Computed values

r2SCAN+rVV10 shifted to the HSE06 gap run on SnCuNd₃Se₇ [P6₃] finished: refractive index n (λ → ∞) = 2.84, optical permittivity ε_opt = 8.06, refractive index n (λ = 589 nm) = 3.16, long-wavelength Δn = 0.060, optical birefringence at 589 nm = 0.098, direct-transition absorption onset at α = 1 × 10⁴ cm⁻¹ = 2.41 eV
r2SCAN meta-GGA run on rock salt PbTe, under +2.4% shear between [110] and [001] finished: E_strain = 0.966 meV/atom, tangential stress = 0.370 GPa
r2SCAN meta-GGA run on Ga₂PdNi [P2₁] finished: stiffness matrix element C46 = 6.5 GPa
r2SCAN meta-GGA run on FeNi3 [P4/mmm] finished: partial DOS of Fe 3d states at E_F per eV and Fe atom = 0.53, partial DOS of Ni 3d states at E_F per eV and Ni atom = 1.23
PBEsol+DMFT run on AuTi₃H₃ [Pm3̄n] finished: maximum long-time d-shell magnetic moment in the paramagnetic phase = 0.196 μ_B, largest equal-time local magnetic moment of any d shell = 1.646 μ_B
r2SCAN+rVV10 and r2SCAN run on ThCs₂Cl₆ [P3̄m1] finished: Fröhlich coupling constant α for electrons = 25.5, mean LO phonon frequency ω_LO = 19 meV
GGA-PBEsol run on Hf₄AsGaN₂ [P6̄m2] finished: lowest zone-center optical phonon frequency (negative if imaginary) = 69.67 cm-1, ρ_ab (phonon-limited, 300 K) = 33.68 μΩ-cm, c-axis electron-phonon resistivity at room temperature = 66.50 μΩ-cm, electron-phonon coupling strength λ = 0.458, 300 K electron mean free path = 5.581 nm
r2SCAN meta-GGA run on KAmO4 [C2/c] finished: ΔE_hull = 88 meV/atom, cohesive energy (E_coh) = 4.36 eV per atom, density = 6.18 g/cm³, heat of formation with spin-orbit effects included = -2.089 eV per atom
r2SCAN meta-GGA run on Y₃SbO₇ [P1̄] finished: mean Y Bader volume = 12.5 Å^3, mean Sb Bader volume = 9.1 Å^3, mean O Bader volume = 14.2 Å^3
WC run on ordered Mg₀.₅Zn₀.₅Se [P4/mmm] finished: E_f = -0.9 eV per atom
r2SCAN meta-GGA run on Rh₃Sc [I4/mmm] finished: Sc–Rh nearest-neighbor distance = 2.71 Å, nearest-neighbour Rh–Rh distance = 2.74 Å
PET-OMAD-S (machine-learned potential) run on CsH [Pm3̄m] finished: atomic volume = 26 Å³ per atom; vs experiment: CsH (Fm-3m): volume = 32.40 Å³/atom (diffraction)
HSE06 hybrid DFT run on BaSiP₂O₈ [C2/m], C on the O site (C_{O}), 8j site at (0.02, 0.25, 0.33) (remark: further charges may be stable) finished: double acceptor level (2−/1−) above E_v = 5.40 eV, double acceptor level (2−/1−) below E_c = 2.00 eV
HSE06 hybrid DFT run on C₂H₂BNF₄ [P2₁] finished: theoretical bandgap energy = 7.9 eV
r2SCAN+rVV10 run on C₁₀H₈N₆Se₂Zn [C2/c] finished: C–H nearest-neighbor distance = 1.08 Å, C–N nearest-neighbor distance = 1.17 Å, C–Se nearest-neighbor distance = 1.76 Å, Zn–N nearest-neighbor distance = 1.91 Å
r2SCAN+rVV10 shifted to the HSE06 gap run on U₂AcCs₃Se₆ [C2/m] finished: theoretical absorption onset energy minus bandgap = 0.01 eV, direct-transition absorption onset at α = 10 × 10⁴ cm⁻¹ = 1.49 eV, direct absorption coefficient at 589 nm = 6.1 per μm, photovoltaic efficiency limit of a 0.5 μm film from direct optical transitions = 32.0 %